{"compound": "Mg3Be8Al6Ge2N16", "space_group": "P-3m1", "method": "HSE", "calculated E_gap [eV]": 3.3}
{"compound": "ordered GaP0.5As0.5", "space_group": "P-4m2", "method": "GFN1-xTB (tight binding)", "remark": "without LO-TO splitting", "ω_max(Γ) [cm^-1]": 322}
{"compound": "Fe2Al", "space_group": "I41/amd", "method": "r²SCAN", "magnetic moment per atom [μ_B/atom]": 1.7}
{"compound": "GeSi", "space_group": "P21", "method": "r²SCAN", "Pugh's ratio B/G": 1.34, "longitudinal acoustic velocity [km/s]": 6.56, "transverse sound velocity [km/s]": 4.01, "average elastic wave velocity v_m [km/s]": 4.43, "Debye temperature (Θ_D) [K]": 475, "minimum lattice contribution to the thermal conductivity [W m⁻¹ K⁻¹]": 1.1}
{"compound": "CdIn2GeAs4", "space_group": "I-42m", "method": "r2SCAN+rVV10", "one-dimensional r.m.s. amplitude of vibration of cadmium atoms at 298 K [Å]": 0.128, "one-dimensional r.m.s. amplitude of vibration of indium atoms at 298 K [Å]": 0.111, "one-dimensional r.m.s. amplitude of vibration of germanium atoms at 298 K [Å]": 0.095, "one-dimensional r.m.s. amplitude of vibration of arsenic atoms at 298 K [Å]": 0.102}
{"compound": "KHgSb", "space_group": "P63/mmc", "system": "conduction electrons", "method": "r2SCAN+SOC", "remark": "The undoped crystal's own electrons and holes change the coefficient by 10 μV/K or more up to 10¹⁸ per cm³ at 300 K, up to 10¹⁹ at 600 K and up to 10¹⁹ at 900 K, and the second set's often at heavier doping and lower temperature too. Those values hang on the gap, and on giving electrons and holes the same relaxation time. r2SCAN usually makes a gap too narrow. HSE06 gives these bands a gap of 0.29 eV", "thermopower S with 1e+18 carriers/cm³ at 600 K [uV/K]": -126, "thermopower S with 1e+19 carriers/cm³ at 600 K [uV/K]": -172, "thermopower S with 1e+20 carriers/cm³ at 600 K [uV/K]": -87}
{"compound": "BiMg2O4", "space_group": "C2/m", "method": "r²SCAN", "ΔE_f [eV/atom]": -2.1}
{"compound": "CuMgInTe3", "space_group": "Cm", "system": "F-for-Te substitution, site 2a at 0.84 0 0.6, in the growth that favours it most", "method": "r2SCAN+rVV10 with HSE06 band edges", "defect formation energy at the valence band maximum (q = +1) [eV]": 1.41, "defect formation energy at the valence band maximum (q = 0) [eV]": 1.98, "defect formation energy at the valence band maximum (q = -1) [eV]": 2.70}
{"compound": "Mg3VI8", "space_group": "R-3m", "method": "r2SCAN+U+rVV10", "electron effective mass [m_0]": 2.00}
{"compound": "Mg3Pt", "space_group": "P63/mmc", "method": "r²SCAN", "shortest Mg–Pt bond length [Å]": 2.65}
{"compound": "GeF4", "space_group": "I-43m", "method": "rVV10", "volume [Å3/atom]": 15, "measured": "volume 16.50 Å³/atom (diffraction)"}
{"compound": "AuCu", "space_group": "Pm-3m", "method": "LAK", "density of states within about 0.2 eV of the Fermi energy [states/eV per atom]": 0.299}
{"compound": "TaPt6Sn", "space_group": "P4/mmm", "method": "HSE", "volume [Å3/atom]": 16}
{"compound": "Fe3CoPtNi7", "space_group": "Pmmm", "method": "r2SCAN+rVV10", "ΔE_f [eV/atom]": -0.2}
{"compound": "Ba4Bi2O", "space_group": "I4mm", "method": "r2SCAN+rVV10", "magnetic moment per atom [μ_B/atom]": 0.0}
{"compound": "Si2N2O", "space_group": "Cmc21", "system": "Sn migration by the interstitial mechanism, orthorhombic, charge +2", "method": "HSE", "migration barrier along [0 0 1] [eV]": 0.97}
{"compound": "BaSbO(BO3)", "space_group": "Pnma", "system": "conduction electrons", "method": "HSE06+SOC", "peak τ-scaled power factor σS²/τ at 300 K under the constraint abs(S) ≥ 100 μV K⁻¹ [×10¹⁰ W/(m K² s)]": 11}
{"compound": "RhGaSe3", "system": "atomically thin sheet", "method": "TASK", "IP [eV]": 5.7}
{"compound": "Rb2CuInCl6", "space_group": "Fm-3m", "method": "r2SCAN+rVV10", "number of 5p electrons per indium atom in filled states": 1.4, "number of 3p electrons per chlorine atom in filled states": 5.6, "DOS-weighted average of E − E_VBM over occupied Cl 3p states [eV]": -3.60}
{"compound": "MnPd6Bi", "space_group": "R-3m", "system": "(0001) surface plane", "method": "r²SCAN", "r2SCAN molecular adsorption energy of H2S [eV]": -0.44}
{"compound": "Cu2HgO4", "space_group": "I41/a", "system": "Cr-for-Cu substitution", "method": "r2SCAN with HSE06 band edges", "remark": "further charges may be stable", "E_CBM - E(3+/2+) [eV]": 1.48, "E(2+/+) - E_VBM [eV]": 0.63, "E_CBM - E(2+/+) [eV]": 0.97}
{"compound": "Mo3CrAl2C2", "space_group": "P3m1", "system": "+4.5% shear strain between [1-100] and [11-20]", "method": "MS-PBEl", "density of states within about 0.2 eV of the Fermi energy [states/eV per atom]": 0.585}
{"compound": "Nd4N2S3", "space_group": "C2/m", "method": "r²SCAN", "effective mass of holes at 10° to the ab-plane normal [m_0]": 0.42, "m_h* along b [m_0]": 1.3, "valence-band hole effective mass at an angle of 10° to a [m_0]": 5.0}
{"compound": "K4CoMo4O15", "space_group": "P-1", "method": "r2SCAN+U", "elastic constant C11 [GPa]": 53.2, "elastic constant C12 [GPa]": 24.3, "elastic constant C13 [GPa]": 24.6, "elastic constant C22 [GPa]": 85.5, "elastic constant C23 [GPa]": 38.1, "elastic constant C33 [GPa]": 86.0}